According to DFT (r2SCAN), YRhIn (P-62m) has an energy above hull of 6 meV/atom, a cohesive energy of 4.82 eV/atom, a states at Fermi level of 0.59 per eV per atom, an unenhanced Sommerfeld coefficient of 4.20 mJ/(mol K²) and a density of 8.03 g/cm³. According to DFT (r2SCAN), CuPdOSe (P4/nmm) has an energy above hull of 476 meV/atom, a cohesive energy of 3.44 eV/atom, a states at Fermi level of 0.36 per eV per atom, an unenhanced Sommerfeld coefficient of 3.40 mJ/(mol K²) and a density of 7.15 g/cm³. At the DFT (r2SCAN) level, CuAl (P4/nmm) shows an energy above hull of 93 meV/atom, a cohesive energy of 3.89 eV/atom, a states at Fermi level of 0.22 per eV per atom, an unenhanced Sommerfeld coefficient of 1.04 mJ/(mol K²) and a density of 5.67 g/cm³. Experiment gives CuAl (body-centered orthorhombic) a density of 5.13 g/cm³. According to DFT (r2SCAN), Ni8AlP2 (Immm) has an energy above hull of 84 meV/atom, a cohesive energy of 4.74 eV/atom, a states at Fermi level of 0.53 per eV per atom, an unenhanced Sommerfeld coefficient of 13.6 mJ/(mol K²) and a density of 7.76 g/cm³. According to DFT (r2SCAN), CeRhAl4Si2 (P4/mmm) has an energy above hull of 0.0 meV/atom, a cohesive energy of 4.81 eV/atom, a states at Fermi level of 0.36 per eV per atom, an unenhanced Sommerfeld coefficient of 6.80 mJ/(mol K²) and a density of 4.74 g/cm³. Experiment gives CeRhAl4Si2 (P4/mmm) a Sommerfeld coefficient of 200 mJ/(mol K²) (down to 0.1 K, from the heat capacity). At the DFT (r2SCAN) level, Ti5TaIr6 (Immm) shows an energy above hull of 0.0 meV/atom, a cohesive energy of 7.10 eV/atom, a states at Fermi level of 0.57 per eV per atom, an unenhanced Sommerfeld coefficient of 16.2 mJ/(mol K²), a density of 14.54 g/cm³ and a formation energy with spin-orbit coupling of -0.917 eV/atom. According to DFT (r2SCAN), TiTaCAs (P-3m1) has an energy above hull of 25 meV/atom, a cohesive energy of 6.66 eV/atom, a states at Fermi level of 0.18 per eV per atom, an unenhanced Sommerfeld coefficient of 1.72 mJ/(mol K²), a density of 9.54 g/cm³ and a formation energy with spin-orbit coupling of -0.876 eV/atom. According to DFT (r2SCAN), NiCu3Ga2 (C2/m) has an energy above hull of 100 meV/atom, a cohesive energy of 3.78 eV/atom, a states at Fermi level of 0.32 per eV per atom, an unenhanced Sommerfeld coefficient of 4.56 mJ/(mol K²) and a density of 8.74 g/cm³.